Simulation summary

With MACE-MPA-0 (machine-learned potential), we obtain for V₃NiO₈ (#8) a volume of 12.0 Å³/atom.
With GGA-PBEsol, we obtain for Nb₈Cu (#139) a volume of 16.9 Å³/atom.
Calculations on LaCuAs (#63) with PET-OMat-S (machine-learned potential) yield a volume of 21.6 Å³/atom.
Calculations on RuCoNiAl3 (P4mm) with PET-OMat-S (machine-learned potential) yield a volume of 12.5 Å³/atom.
Calculations on RbSr2BiO5 (Immm) with r2SCAN meta-GGA yield a volume of 17.3 Å³/atom.
With PET-MAD-S 1.6 (machine-learned potential), we obtain for CdBe4S2Se3 (Imm2) a volume of 17.9 Å³/atom.
Calculations on Y10Ge3Bi3 (P-62m) with r2SCAN meta-GGA yield a volume of 27.1 Å³/atom.
With HSE06 hybrid DFT, we obtain for Mg2Hg2Se3Te (P3m1) (-1% biaxial strain in the (0001) plane) a volume of 29.2 Å³/atom.
Experimentally, CuGeO3 (Pmma) has a volume of 11.98 Å³/atom (diffraction). With r2SCAN meta-GGA, we obtain for CuGeO₃ (#55) a volume of 12.0 Å³/atom.
With MACE-MPA-0 (machine-learned potential), we obtain for Hf2TiMnAl3 (P6mm) (-2% uniaxial strain along [11-20]) a volume of 17.0 Å³/atom.
With r2SCAN meta-GGA, we obtain for Ti₄Ag₃Au₅ (#107) (ordered, space group I4mm, 30% unlike pairs) a volume of 17.3 Å³/atom.
With rVV10, we obtain for C₄H₁₂Br₄FeAs (#216) (3 GPa) a volume of 12.6 Å³/atom.
Calculations on Na₄SSe (#123) with r2SCAN meta-GGA yield a volume of 24.3 Å³/atom.
Calculations on Ti₅Rh₆In (#10) with r2SCAN meta-GGA yield a volume of 15.0 Å³/atom.
Calculations on KEr₂CuS₄ (#63) with r2SCAN meta-GGA yield a volume of 22.2 Å³/atom.
Calculations on Nb₂Rh₉Cu (#123) with r2SCAN meta-GGA yield a volume of 14.1 Å³/atom.
Calculations on Y₂H₂TeSe (#164) with r2SCAN meta-GGA yield a volume of 18.2 Å³/atom.
With r2SCAN meta-GGA, we obtain for Ag₃SbO₄ (#91) a volume of 13.9 Å³/atom.
Calculations on Hf₃TaN₄ (#25) (+2.25% [100] uniaxial strain) with MACE-MPA-0 (machine-learned potential) yield a volume of 11.5 Å³/atom.
With r2SCAN meta-GGA, we obtain for MgTeO₄ (#14) a volume of 11.2 Å³/atom.
With rVV10, we obtain for InAl₃P₃As (#156) a volume of 23.0 Å³/atom.
Calculations on TaFe6Zn (P4/mmm) with PET-OMat-S (machine-learned potential) yield a volume of 12.5 Å³/atom.
Calculations on AlC (#12) with r2SCAN+rVV10 yield a volume of 11.3 Å³/atom.
Experimentally, CuIr2S4 (Fd-3m) has a volume of 17.05 Å³/atom (295 K, diffraction). With r2SCAN+rVV10, we obtain for thiospinel CuIr₂S₄ (#227) a volume of 16.9 Å³/atom.
With DFT-LDA, we obtain for Mg₃Rh₃In (#166) a volume of 16.5 Å³/atom.
When Al (Fm-3m) is measured, the volume is 16.60 Å³/atom (diffraction). Calculations on Al (#63) with HSE06 hybrid DFT yield a volume of 17.5 Å³/atom.
Calculations on Cu₂InAlS₄ (#121) (-4.5% [001] uniaxial strain) with AM05 yield a volume of 19.2 Å³/atom.
Calculations on CaRhN (#123) with DFT-LDA yield a volume of 15.2 Å³/atom.
With r2SCAN+rVV10, we obtain for In₃AlGeSiAs₄ (#31) a volume of 25.4 Å³/atom.
Calculations on K₂Ba₂US₆ (#12) with r2SCAN+rVV10 yield a volume of 32.0 Å³/atom.
With r2SCAN meta-GGA, we obtain for Au8Sn3 (P-1) a volume of 20.7 Å³/atom.
With r2SCAN meta-GGA, we obtain for Sr₃Al₂Ge₂ (#71) a volume of 28.3 Å³/atom.